Task: estimate the the Bethe-Salpeter equation (on r2SCAN's bands) result for Hg3Sb2F12 (P-1).
Answer: binding energy of the lowest singlet exciton by the Bethe-Salpeter equation 0.767 eV, height of the first bright exciton above the lowest singlet 0.000 meV and separation of the lowest singlet from the first that isn't dark 0.000 meV

In the lab, YMnO3 (P63cm) shows an optical gap of 1.35 eV (powder, absorption edge).
Q: What does GGA-PBE give for orthorhombic YMO?
A: The theoretical band gap is 0.71 eV.

Task: estimate the HSE result for AlSbCl₆ (P6₃, hexagonal).
Answer: theoretical band gap 5.16 eV

Experimentally, HfAu2In (Fm-3m) has a = 6.514 Å (Cu2AlMn type, major phase of a two-phase alloy; Heusler ordering not confirmed, X-ray powder diffraction).
Task: estimate the GGA-PBEsol result for HfAu₂In (Fm3̄m, cubic).
Answer: density 15.28 g/cm³, mean distance to the nearest neighbour 2.895 Å, lattice constant a 6.685 Å and mean distance from the Au site to its 8 nearest neighbours 2.895 Å

Q: What does GGA-PBE give for Rb₃VSe₄ (I4̄3m, cubic)?
A: The formation energy is -1.03 eV per atom.

Q: What does r²SCAN give for SmBiV₂O₈ (Pmma, orthorhombic) (spin-unpolarized)?
A: The volume is 14.2 Å³ per atom.

Task: estimate the GFN1-xTB (tight binding) result for fluorite-type cobalt disilicide (Fm3̄m, cubic) (+1.5% [001] uniaxial strain, lateral dimensions fixed).
Answer: lowest optical phonon at the zone centre (negative if imaginary) 280.1 cm⁻¹

Q: What does r²SCAN give for monoclinic aluminium niobate?
A: The electronic permittivity by r2SCAN is 3.90.

Task: estimate the r2SCAN+rVV10 result for K₂Te₇ (R3̄, rhombohedral).
Answer: density 5.13 g/cm³, energy above competing phases 30 meV/atom and cohesive energy 2.60 eV/atom

Task: estimate the GGA-PBEsol result for Ru3Ag (P4/mmm).
Answer: bulk modulus 248 GPa

Task: estimate the an independent-particle absorption spectrum (r2SCAN+rVV10, shifted to HSE06's gap) result for NbOBrCl (C2, monoclinic).
Answer: birefringence at 589 nm 0.688, refractive index at 589 nm 2.53 and theoretical height of the onset of absorption above the band gap 0.27 eV

Q: What does r2SCAN+rVV10 give for LiSr₂CuAs₂ (P6̄m2, hexagonal)?
A: The volume is 22.6 Å³ per atom.

Q: What does r2SCAN+rVV10 give for Sr₂BN₂Cl (R3̄m, rhombohedral)?
A: The formation energy is -1.75 eV per atom.

Experiment gives PbO2 (P42/mnm) a formation enthalpy of -66.1 kcal/mol (298 K).
Q: What does r2SCAN+rVV10 give for PbO₂ (lead(IV) oxide) (P3̄m1, trigonal)?
A: The formation energy is -0.87 eV per atom.

Q: What does VASP (PBE) give for gallium in silicon (001) strained by +0.5% and exposed to antimony at Δμ = −0.385 eV?
A: The surface energy is 0.691 J/m², the clearing potential is -0.922 eV, the distance to a phase boundary is 0.52 eV and the segregation energy is -0.648 eV.

Q: What does r²SCAN give for CsCl-type YCu?
A: The volume is 20.8 Å³ per atom.